DFT results

compound  symmetry  case  functional  remark  result  measured
interface of Ge on Si0.25Ge0.75(001)  -  -  DFT-HSE06  the alloy is an ordered stand-in  valence band discontinuity ΔE_v (positive if higher in Ge) 0.21 eV; conduction band discontinuity ΔE_c (positive if higher in Ge) 0.06 eV  -
AmRbS₄  P4/nbm, tetragonal  -  r2SCAN+rVV10  -  n(Rb 4p) per atom summed over filled states 6.0; occupied Rb 4p band centre relative to E_F -11.04 eV; n(Am 6d) per atom summed over filled states 2.0; n(Am 5f) per atom summed over filled states 6.4; occupied Am 5f band centre relative to E_F -0.69 eV; n(S 3p) per atom summed over filled states 4.4  -
AuCs₂Br₅  I4mm, tetragonal  -  r2SCAN+rVV10  -  average electron effective mass 3.20 m_e  -
NpTe₂  P4/nmm, tetragonal  -  r2SCAN+rVV10  -  neptunium site moment 3.88 μ_B  -
Hg₃O₂Cl₂  P2₁/c, monoclinic  -  DFT-r2SCAN  -  electron Fröhlich coupling constant 1.41; E_b (electron polaron) 37 meV; electron polaron effective mass 0.37 m_e; averaged LO-phonon energy E_LO 26 meV  -
Al₂Ba₂O₅  P4/mmm, tetragonal  under an applied pressure of 20 GPa  DFT-PBEsol  doubtful  hole effective mass (harmonic mean over directions) 0.903 m_e  -
Ni₂Ta₅  I4/mmm, tetragonal  -  DFT-r2SCAN  -  heat of formation -0.11 eV per atom  -
Cu₂PdLa₂  C2/m, monoclinic  -  DFT-r2SCAN  -  n(Cu 3d) per atom summed over filled states 9.7; occupied Cu 3d band centre relative to E_F -3.09 eV  -
chalcopyrite-ordered GaSb₀.₅As₀.₅  -  As_Ga  r2SCAN+rVV10 with HSE06 band edges  -  charge-state transition level (+2/+1) referenced to the VBM 0.11 eV; charge-state transition level (+2/+1) under the CBM 0.96 eV; charge-state transition level (+1/0) referenced to the VBM 0.48 eV; charge-state transition level (+1/0) under the CBM 0.59 eV  -
1T-ZrS₂ (0001)  -  S termination above Zr, from the bulk band edges  DFT-HSE06  -  surface ionisation energy 6.86 eV  ZrS2 (P-3m1): surface ionisation energy = 6.9 eV (single crystal, (001) face, photoemission threshold)
AlMnPd₂  P4/mmm, tetragonal  -  DFT-r2SCAN  -  ⟨V_Bader⟩(Pd) 19.9 Å3; ⟨V_Bader⟩(Mn) 10.9 Å3; ⟨V_Bader⟩(Al) 7.5 Å3  -
HfSnO4  Cmmm  -  PBE0  -  calculated min. direct gap 4.90 eV; mass density 8.11 g/cm3; energy above the convex hull of competing phases 23 meV per atom  -
TaRu2Rh  P4/mmm  -  DFT-r2SCAN  -  N(E_F) with SOC 0.93 per eV per atom; binding energy per atom relative to free atoms (SOC included) 6.60 eV per atom  -
Ti3Nb2C3N2  R-3m  spin-orbit: if heavy  isotropic Eliashberg theory in r2SCAN  -  isotropic Eliashberg T_c 9.9 K  -
SnAgLa  P6̄m2, hexagonal  -  DFT-r2SCAN  -  heat of formation -0.65 eV per atom  -
HfSe  P6₃/mmc, hexagonal  -  DFT-r2SCAN  -  Hf 5d partial density of states at the Fermi level per eV per Hf atom 0.48; Se 4p partial density of states at the Fermi level per eV per Se atom 0.033  -
Ni₂Mg  Fd3̄m, cubic  Mn_Ni, substitution level 1/16  PBEsol+SOC  doubtful  total spin moment m_s of the cell 3.056 μ_B  -
PrKF₄  Pnma, orthorhombic  -  DFT-r2SCAN  -  elastic stiffness constant C11 106 GPa; elastic stiffness constant C12 49.7 GPa; elastic stiffness constant C13 46.3 GPa; elastic stiffness constant C22 136 GPa; elastic stiffness constant C23 36.3 GPa; elastic stiffness constant C33 79.4 GPa  -
Ir₈Fe₃ (100)  C2/m, monoclinic  4.1 Å slab  HISS  doubtful  workfunction 5.04 eV  -
FeNi6Cu  P4/mmm  -  DFT-r2SCAN  -  iron site moment 3.12 μ_B  -
zinc-blende CdS  F-43m  S on Cd's site  r2SCAN with HSE06 band edges  further charges may be stable  ZPL of the conduction-band-to-defect transition (initial charge state +1) 1.27 eV; reorganization energy for electron capture by the q = +1 defect 0.53 eV; mean phonon energy E_ph for capture of an electron by the +1 charge state 19 meV; classical electron capture barrier ΔE_b (initial charge +1) 0.26 eV; PL peak position for radiative electron capture by the +1 charge state 0.74 eV; luminescence band width at 300 K for capture of an electron by the defect with charge +1 0.40 eV  -
ordered Mg₀.₁₂₅Cd₀.₈₇₅Te  F4̄3m, cubic  -  HSE06 + SOC  -  900 K intrinsic carrier concentration 1.9e+15 cm^-3  -
VMnF₇  C2/m, monoclinic  -  r2SCAN+U  the magnetic order is undecided  site magnetic moment (max.) 3.29 μ_B; saturation magnetization 0.28 T; FM stabilisation energy against the most favourable competing order 0.0 meV per magnetic atom  -
Co₃Cu₄YO₁₂  Im3̄, cubic  -  r2SCAN+U  -  ⟨V_Bader⟩(Y) 11.9 Å3; ⟨V_Bader⟩(Cu) 7.1 Å3; ⟨V_Bader⟩(Co) 8.6 Å3; ⟨V_Bader⟩(O) 10.3 Å3  -